Calculated properties

According to r2SCAN+rVV10, NiTe (space group R-3m) has a mass per unit volume of 7.84 g cm⁻³, an energy relative to competing phases of 63 meV per atom, a cohesive energy of 3.85 eV/atom and a N(EF) of 0.51 per eV per atom. Measurements on NiTe (P63/mmc) find a cohesive energy of 660 kJ/mol (heats of formation). Measurements on NiTe (imgreite, P63/mmc) find a density of 8.47 g/cm³ (calculated from X-ray cell).

According to r2SCAN, from the optical spectrum, MgAgAl (space group Amm2) has an intraband plasma energy ħω_p of 4.46 eV.

At the PBEsol level, cubic cadmium(II) telluride (+1% biaxial strain in the (001) plane) shows a lowest ω_opt(Γ) (< 0 if imaginary) of 139.1 cm^-1, a directionally averaged lattice thermal conductivity κL at room temperature of 6.431 W m-1 K-1, a lattice thermal conductivity perpendicular to the c axis at room temperature of 6.439 W m-1 K-1, a lattice thermal conductivity in the c direction at room temperature of 6.416 W m-1 K-1 and an average lattice thermal conductivity of the isotopically pure crystal at room temperature of 6.582 W m-1 K-1. When unstrained CdTe (F-43m) is measured, the thermal conductivity is 7.5 W/(m K) (300 K). When unstrained CdTe (zincblende, F-43m) is measured, the thermal conductivity is 0.06 W/(cm K), or 6 W/(m K) and the thermal conductivity is 0.0628 W/(cm K), or 6.28 W/(m K) (approximate).

According to PBEsol on HSE06 bands with spin–orbit coupling, zinc-blende gallium monoarsenide (space group F-43m, No. 216) (+1.2% uniaxial strain along [110]) has a mean mobility of electrons over crystal directions at room temperature of 9614 cm²/(V s), an electron mobility μe in the loading direction at room temperature of 9515 cm²/(V s), an electron mobility μe at room temperature averaged over directions normal to the stress axis of 9664 cm²/(V s), a hole mobility at room temperature averaged over x, y and z of 527.5 cm²/(V s), a 300 K mobility of holes in the loading direction of 303.1 cm²/(V s) and a mean hole mobility transverse to the applied stress at room temperature of 639.7 cm²/(V s). Experiment gives unstrained GaAs (F-43m) an electron mobility of 8800 cm²/(V s) (low-field). Experiment gives unstrained GaAs (zincblende, F-43m) a hole mobility of 400 cm²/(V s) (300 K, pure).

According to VASP (PBEsol with hybrid band edges), SnSe doped to 10^18.8 cm⁻³ with sodium and grown at 300 °C with the anion chemical potential a fraction 0.7 of the way from the anion-poor to the anion-rich limit has a common logarithm of the number of holes per cubic centimeter of 18.80, a base-10 logarithm of the compensating charge per cubic centimeter of 13.74, a log10 of the solubility limit in cm⁻³ of 19.20 and a supersaturation Δμ of -0.0949 eV.

According to HSE06, Pb8Te7I2 (space group C2/m, No. 12) has a computed energy gap of 1.34 eV.

According to SCAN, half-Heusler LuPtSb (space group F-43m) has a computed energy gap of 0.00 eV.

At the BEEF-vdW level, Ba5Ca3Nb9O27 (space group R3, No. 146) (compare: mixture) shows an E_f (BEEF-vdW) of -2.841 eV/atom, a σ(ΔEf) over the BEEF-vdW ensemble of 0.298 eV/atom, a spread in the energy relative to the mixture of competing phases of 13 meV per atom and an ensemble probability of stability against decomposition into its competing phases of 0.0 %.

At the HSE06 level, Li8Hg3S7 (space group C2/m, No. 12) shows a computed energy gap of 2.72 eV.

According to LDA, indium metal (space group I4/mmm, No. 139) has a basal-plane ρλ of 6.482 10⁻¹⁶ Ω m² and a c-axis resistivity–mean free path product of 7.350 10⁻¹⁶ Ω m².

At the r2SCAN level, KCuZrS3 (space group Cmcm, No. 63) shows a mass per unit volume of 3.71 g cm⁻³ and a cohesive energy of 4.71 eV/atom.

At the r2SCAN level, Zr3Te (space group I-4, No. 82) (wavelength: 633, thickness: 10) shows a yellowness (b*) of 4, a metric chroma (C*) of 4, a solar absorption efficiency of a flat surface of 43 %, a visible light transmittance of a film 10 nm thick of 22 %, a width of the photon-energy interval showing hyperbolic behaviour of 0.00 eV and a reflectivity difference ΔR between polarisations at λ = 633 nm of 0 points.